DFT results

When LiCs2AsO4 in Cmc21 is calculated with DFT (r2SCAN) (remark: signs depend on the cell's orientation), the piezoelectric matrix element e15 (stress-charge form) is 0.02 C/m2, the piezoelectric matrix element e24 (stress-charge form) is 0.05 C/m2, the piezoelectric matrix element e31 (stress-charge form) is 0.02 C/m2, the piezoelectric matrix element e32 (stress-charge form) is 0.02 C/m2 and the piezoelectric matrix element e33 (stress-charge form) is 0.00 C/m2.
When AuPdIrLa2 in P4/nmm is calculated with DFT (r2SCAN), the real permittivity ε′ at 633 nm is 4.3 and the imaginary permittivity ε″ at 633 nm is 21.
We ran DFT (r2SCAN) on Zr4GeC2 in Cmcm and found that its L* value is 72, its colour parameter a* is -1, its b* is 0.00 and its CIE 1976 a,b chroma is 1.
We ran r2SCAN+rVV10 on C7H6BrN3O in P-1 and found that its band gap pressure coefficient is -114 meV/GPa, its theoretical hydrostatic deformation potential of the gap (dE_g/dlnV) is 1.63 eV, its theoretical rate of change of the minimum vertical gap with the natural logarithm of volume is 1.44 eV and its bulk modulus is 14.3 GPa.
We ran r2SCAN+rVV10 on cubic ZnS(110) deposited on tetragonal Bi2O2Se(103) and found that its work of separation per unit area is 0.61 J/m², its minimum atom–atom distance between film and substrate is 1.97 Å and its interfacial dipole is 0.74 eV.
When SnInNaTe4 in I-4 is calculated with hybrid DFT (HSE06), the theoretical VBM–CBM gap is 2.08 eV.
When Al16Mg13 in I-43m is calculated with DFT (r2SCAN), the average partial charge on magnesium by Bader partitioning is 1.43 e and the average partial charge on aluminum by Bader partitioning is -1.16 e.
We ran r2SCAN+rVV10 on Au3CuSr2Sb4 in P-4m2 and found that its average interband ε₂ between 800 and 2500 nm is 15.
When ZnPt(CN)4 in P42/mcm is calculated with r2SCAN shifted to the HSE06 gap + spin-orbit coupling, the photon energy hν at the 1 per micron onset of direct absorption is 5.25 eV, the theoretical absorption onset relative to the band gap is 0.05 eV, the photon energy hν at the 10 per micron onset of direct absorption is 5.25 eV, the absorption coefficient at 589 nm from direct transitions is 0.00 per μm and the theoretical maximum power conversion efficiency of a 0.5 μm thick solar cell from direct absorption is 0.0 %.
When LaF3 in P63/mmc is calculated with phonons at Γ and the response to a field (r2SCAN+rVV10), the low-frequency dielectric constant used as input to AMSET is 15.3 and the effective energy of the polar optical phonons is 50 meV.
We ran DFT (r2SCAN) on MnAgLa2Se5 in Cmcm and found that its average partial charge on silver by Bader partitioning is 0.30 e, its average partial charge on lanthanum by Bader partitioning is 1.85 e, its average partial charge on manganese by Bader partitioning is 1.15 e and its average partial charge on selenium by Bader partitioning is -1.03 e.
When GaTiY in P4/nmm is calculated with DFT (r2SCAN), the volume is 21.8 Å³ per atom.
We ran r2SCAN+U on mullite-type Al2Fe2Bi2O9 and found that its shear elastic modulus is 54.8 GPa, its Young's modulus is 141 GPa, its Poisson ratio (ν) is 0.28, its volumetric mass density is 6.34 g/cm³, its bulk modulus is 107 GPa and its universal anisotropy factor AU is 0.41.
We ran hybrid DFT (HSE06) on C9H11Cd2NO13 in P-1 and found that its theoretical VBM–CBM gap is 4.34 eV.
We ran DFT (r2SCAN) on SnCuCa2 in P4/mmm and found that its reflection dip wavelength λ_dip is 420 nm and its R at the reflectance dip is 42 %.
We ran DFT (r2SCAN) on B2 RuTi in Pm-3m and found that its volume is 14.5 Å³ per atom. Measurements on it find a volume of 14.47 Å³/atom (diffraction).